DFT results

HSE06 hybrid DFT run on Na2ZnSiO4 (Pc) finished: average volume per atom = 12.6 Å^3/atom [expt.: volume = 12.51 Å³/atom (diffraction)]
r2SCAN meta-GGA run on LaAuO3 (Pbcm) finished: average volume per atom = 15.1 Å^3/atom [expt.: volume = 15.02 Å³/atom (diffraction)]
GGA-PBEsol run on Ta5WRu4 (P4/mmm) finished: average volume per atom = 15.7 Å^3/atom
r²SCAN+U run on KCoF4 (Cmcm) finished: average volume per atom = 14.8 Å^3/atom
SevenNet-0 (machine-learned potential) run on Cu5Ge (R32), (0001) in-plane biaxial strain of +2.4% finished: average volume per atom = 12.7 Å^3/atom
BLYP run on CaPbF6 (Fm-3m), at a pressure of 6 GPa finished: average volume per atom = 19.3 Å^3/atom
GGA-PBEsol run on HgCd3STe3 (P3m1) finished: average volume per atom = 31.8 Å^3/atom
r²SCAN+rVV10 run on CaGaI3 (C2/m) finished: average volume per atom = 39.3 Å^3/atom
GGA-PBEsol run on RhCoAl2 (P4/mmm), P4/mmm ordered phase, 33% dissimilar pairs finished: average volume per atom = 12.2 Å^3/atom
r2SCAN meta-GGA run on La2PtAgGe4 (Amm2) finished: average volume per atom = 21.8 Å^3/atom
r2SCAN meta-GGA run on filled skutterudite CeFe4P12 (Im-3) finished: average volume per atom = 13.8 Å^3/atom
SOGGA11 run on ordered Al0.5In0.5N (P-4m2), +2% [100] uniaxial strain finished: average volume per atom = 12.9 Å^3/atom
r²SCAN+rVV10 run on BaAl2Te2Se2 (Cccm) finished: average volume per atom = 32.1 Å^3/atom
r²SCAN+U run on Th2V2O9 (Cmce) finished: average volume per atom = 18.2 Å^3/atom
GGA-PBEsol run on Ni3In2Se2 (R-3m), -0.5% uniaxial strain along [1-100] finished: average volume per atom = 16.6 Å^3/atom
HSE12 run on IrPt (Pm-3m) finished: average volume per atom = 14.8 Å^3/atom
r2SCAN meta-GGA run on Y2InC (P63/mmc) finished: average volume per atom = 23.0 Å^3/atom
MACE-MPA-0 (machine-learned potential) run on MgB2GeN4 (I-42m) finished: average volume per atom = 8.7 Å^3/atom
r2SCAN meta-GGA run on Li2BaSiSe4 (I-42m) finished: average volume per atom = 25.3 Å^3/atom
r²SCAN+U run on KCr2O4 (P2/m) finished: average volume per atom = 13.2 Å^3/atom
r²SCAN+rVV10 run on Ti0.256Zr0.744S2 (P-3m1), random alloy finished: average volume per atom = 22.0 Å^3/atom
GGA-PBEsol run on FeCo5Au2N2 (I4/mmm) finished: average volume per atom = 10.8 Å^3/atom
HSE06+D3(BJ) run on ZrHf2S3Se3 (P3m1) finished: average volume per atom = 22.5 Å^3/atom
DFT-LDA run on SrCu2O3 (Pmmn) finished: average volume per atom = 12.6 Å^3/atom
PET-OMat-S (machine-learned potential) run on RbRuS2 (C2/c), at 1.5 GPa finished: average volume per atom = 25.8 Å^3/atom
GGA-PBEsol run on AlPd3 (Pm-3m) finished: average volume per atom = 14.3 Å^3/atom
SCAN run on ScPdAg (I4mm) finished: average volume per atom = 17.5 Å^3/atom
HSE06 hybrid DFT run on Ba3SrNb2O9 (P-3m1) finished: average volume per atom = 15.6 Å^3/atom [expt.: Ba3SrNb2O9 (P63/mmc): volume = 16.33 Å³/atom (diffraction)]
r2SCAN meta-GGA run on WFePd6 (P4/mmm) finished: average volume per atom = 14.7 Å^3/atom
PET-OMAD-S (machine-learned potential) run on Zr2Zn2GaAl (P-6m2) finished: average volume per atom = 16.9 Å^3/atom
r²SCAN+SOC run on Ti2Ru6B (Fm-3m) finished: average volume per atom = 13.4 Å^3/atom
GGA-PBEsol run on PdAu2 (C2/m), -2.4% [010] uniaxial strain finished: average volume per atom = 16.1 Å^3/atom